{"formula": "fibrous red phosphorus", "case": "P self-interstitial (P_{i}), in the growth that favours it most", "xc": "r2SCAN+rVV10 with HSE06 band edges", "formation energy with Fermi level in mid gap [eV]": 1.23}
{"formula": "CuOSSn", "sg": "P4/nmm", "xc": "r2SCAN+rVV10", "permittivity at 633 nm (ε1)": 1.6, "permittivity at 633 nm (ε2)": 1.7}
{"formula": "FeMgO4Sn", "sg": "P4122", "xc": "r2SCAN+U", "largest atomic moment [μB]": 3.33, "magnetisation [T]": 0.00, "lead of parallel spins over the best other order [meV per magnetic atom]": -4}
{"formula": "HgPb5S6", "sg": "P-3m1", "xc": "PBEsol", "hole mass (harmonic mean over directions) [m_e]": 0.262}
{"formula": "C14H16O2", "sg": "P-1", "xc": "r2SCAN+rVV10", "distance to the next valence band [eV]": 0.19}
{"formula": "CaSe2Sr", "sg": "P4/mmm", "xc": "r2SCAN+rVV10", "hole mass (in the ab plane) [m_e]": 0.77, "hole mass (along c) [m_e]": 0.80}
{"formula": "AmMg3P3", "sg": "P63/mmc", "xc": "r2SCAN", "absorption of a small sphere in water (400 to 700 nm) [μm²/μm³]": 6.3, "absorption of a small sphere in water (700 to 1350 nm) [μm²/μm³]": 6.1}
{"formula": "Al2Hf6Ni", "sg": "P-62m", "xc": "r2SCAN", "states at the Fermi level [per eV per atom]": 0.80}
{"formula": "BiCo2F8Na", "sg": "Cmmm", "xc": "r2SCAN+U", "energy above hull [meV/atom]": 72, "density [g/cm³]": 4.99, "formation energy with spin-orbit coupling [eV/atom]": -2.448}
{"formula": "Ga3Mg3NiPd2", "sg": "P-62m", "xc": "r2SCAN", "states at the Fermi level per eV per atom of its element (Ni 3d)": 0.40, "states at the Fermi level per eV per atom of its element (Pd 4d)": 0.13, "states at the Fermi level per eV per atom of its element (Ga 4s)": 0.083, "states at the Fermi level per eV per atom of its element (Ga 4p)": 0.44}
{"formula": "Al2Au2Nd", "sg": "P4/nmm", "xc": "r2SCAN", "shear modulus [GPa]": 43.3, "Young's modulus [GPa]": 115, "Poisson ratio": 0.32, "density [g/cm³]": 9.75, "hydrostatic bulk modulus [GPa]": 109, "universal anisotropy index": 0.29}
{"formula": "cobalt sulfarsenide", "sg": "P213", "xc": "r2SCAN", "remark": "signs depend on the cell's orientation", "ions' part of the Pockels coefficient (r41) [pm/V]": 0.04}
{"formula": "LaPd3(111) [Pm-3m]/BN(0001) [P63/mmc] stack", "xc": "r2SCAN+rVV10", "shortest distance across [Å]": 3.10, "interface dipole [eV]": 0.82}
{"formula": "AgAuBaSe4Sn", "sg": "C2", "case": "at 300 K", "xc": "r2SCAN+rVV10", "median speed (heat carriers along the worst direction) [km/s]": 0.85, "median lifetime (heat carriers along the worst direction) [ps]": 10}
{"formula": "Ni3Pt", "sg": "R-3m", "case": "(10-10) facet, 5.3 Å film", "xc": "HSE06", "density of states within about 0.2 eV of the Fermi level [states/eV per atom]": 0.303, "spin polarisation near the Fermi level [%]": -15.83, "largest spin moment on one atom [μB]": 1.353}
{"formula": "Al2Ca3Si2", "sg": "Immm", "xc": "r2SCAN+SOC", "remark": "The undoped crystal's own electrons and holes change the coefficient by 10 μV/K or more up to 10²¹ per cm³ at 300 K, up to 10²¹ at 600 K and up to 10²¹ at 900 K, and the second set's often at heavier doping and lower temperature too. Those values, of which some even have their sign reversed, hang on the overlap, and on giving electrons and holes the same relaxation time. r2SCAN can close a real gap. HSE06 gives these bands no gap", "undoped Seebeck coefficient (c, 300 K) [μV/K]": -4, "undoped Seebeck coefficient (c, 600 K) [μV/K]": -13, "undoped Seebeck coefficient (c, 900 K) [μV/K]": -27}
{"formula": "Cl6CrRb2Sn", "sg": "C2/m", "xc": "HSE06", "calculated band gap [eV]": 2.3}
{"formula": "GaSb(100) [F-43m]/SrS2(001) [I4/mcm] stack", "xc": "r2SCAN+rVV10", "work of separation [J/m²]": 1.72, "shortest distance across [Å]": 2.33, "interface dipole [eV]": -0.86}
{"formula": "Ba3Br2O5Sc2", "sg": "I4/mmm", "xc": "r2SCAN+rVV10", "bulk over shear modulus": 1.62, "longitudinal sound speed [km/s]": 4.75, "transverse sound speed [km/s]": 2.76, "mean sound speed [km/s]": 3.06, "Debye temperature [K]": 343, "minimum lattice thermal conductivity [W/(m K)]": 0.81}
{"formula": "RuAl in contact with CdSe(000-1)", "xc": "r2SCAN", "interface energy [J/m²]": 0.94}
{"formula": "antiperovskite MgCo3C", "sg": "Pm-3m", "xc": "PBEsol", "formation energy [eV per atom]": -0.1}
{"formula": "cristobalite-like germanium diselenide", "sg": "I-42d", "case": "substitutional N impurity at the Se site (NSe)", "xc": "HSE06", "remark": "further charges may be stable", "zero phonon line (electron capture at charge 0) [eV]": 1.84, "relaxation energy (electron capture at charge 0) [eV]": 0.54, "mean phonon energy (electron capture at charge 0) [meV]": 36, "lower bound on the Huang Rhys factor (electron capture at charge 0)": 15.0, "classical barrier to nonradiative capture (electron capture at charge 0) [eV]": 0.78, "emission peak if radiative (electron capture at charge 0) [eV]": 1.30}
{"formula": "BaO6SnV2", "sg": "P4/mmm", "xc": "r2SCAN+rVV10", "calculated band gap [eV]": 0.0}
{"formula": "Mg13Ag3", "sg": "P-6m2", "xc": "r2SCAN", "width of hyperbolic range [eV]": 0.00, "mean interband ε2 from 800 to 2500 nm": 45}
{"formula": "C9H9ClO3", "sg": "P21", "xc": "r2SCAN+rVV10 shifted to the HSE06 gap", "onset of direct absorption at 1 per μm [eV]": 4.41, "calculated onset above band gap [eV]": 0.11, "onset of direct absorption at 10 per μm [eV]": 4.82, "direct absorption at 589 nm [per μm]": 0.00, "efficiency of an ideal solar cell 0.5 μm thick by direct absorption [%]": 0.0}
{"formula": "SrPt2Ga2", "sg": "P4/nmm", "xc": "r2SCAN", "electrons per atom (filled shells, Pt 5d)": 9.1, "band centre from the Fermi level (filled shells, Pt 5d) [eV]": -3.53, "electrons per atom (filled shells, Ga 4s)": 1.3, "band centre from the Fermi level (filled shells, Ga 4s) [eV]": -6.74, "electrons per atom (filled shells, Ga 4p)": 2.2, "band centre from the Fermi level (filled shells, Ga 4p) [eV]": -3.39}
{"formula": "FeGe2Mn3", "sg": "Ibam", "xc": "r2SCAN+rVV10", "largest atomic moment [μB]": 3.68, "magnetisation [T]": 0.00, "size of the spin polarisation at Fermi level [%]": 0.00, "lead of parallel spins over the best other order [meV per magnetic atom]": -7}
{"formula": "GaN2Sc", "sg": "P2/m", "case": "+2.4% biaxial strain in the (100) plane, other dimensions held", "xc": "PET-OMAD-S (machine-learned potential)", "energy relative to the unstrained cell [meV/atom]": 18.63, "mean in-plane stress, positive in tension [GPa]": 11.21}
{"formula": "AlRuTi2", "sg": "P4/mmm", "xc": "PBEsol", "net magnetic moment [μB per atom]": 0.0}
{"formula": "lithium gallate", "sg": "I-42d", "case": "temperature: 300", "experimental value": "LiGaO2 (Pna21): thermal conductivity = 17 W/(m K) (single crystal, 295 K, 3-omega)", "xc": "Boltzmann equation in PET-MAD, on a structure that the potential relaxed and DFT didn't", "share of the lattice thermal conductivity that is tunnelling between modes at 300 K by the Boltzmann equation in a learned potential [%]": 1.07, "share of the heat-carrying phonons' scattering that is by four-phonon collisions at 300 K by the Boltzmann equation in a learned potential [%]": 4.5, "free path beyond which half of the heat is carried at 300 K by the Boltzmann equation in a learned potential [nm]": 68.8, "lattice thermal conductivity along a at 300 K by the Boltzmann equation in a learned potential [W/(m K)]": 18.52, "lattice thermal conductivity along b at 300 K by the Boltzmann equation in a learned potential [W/(m K)]": 18.52, "lattice thermal conductivity along c at 300 K by the Boltzmann equation in a learned potential [W/(m K)]": 26.28}
{"formula": "ZrNbW6", "sg": "P4/mmm", "xc": "r2SCAN", "states at the Fermi level per eV per atom of its element (Zr 4d)": 0.39, "states at the Fermi level per eV per atom of its element (Nb 4d)": 0.33, "states at the Fermi level per eV per atom of its element (W 5d)": 0.40}
{"formula": "CdSe5Zn4", "sg": "R3m", "case": "electron carriers", "xc": "HSE06+SOC", "Seebeck coefficient at 900 K (doping 1e+18 per cm³) [μV/K]": -381, "Seebeck coefficient at 900 K (doping 1e+19 per cm³) [μV/K]": -194, "Seebeck coefficient at 900 K (doping 1e+20 per cm³) [μV/K]": -62}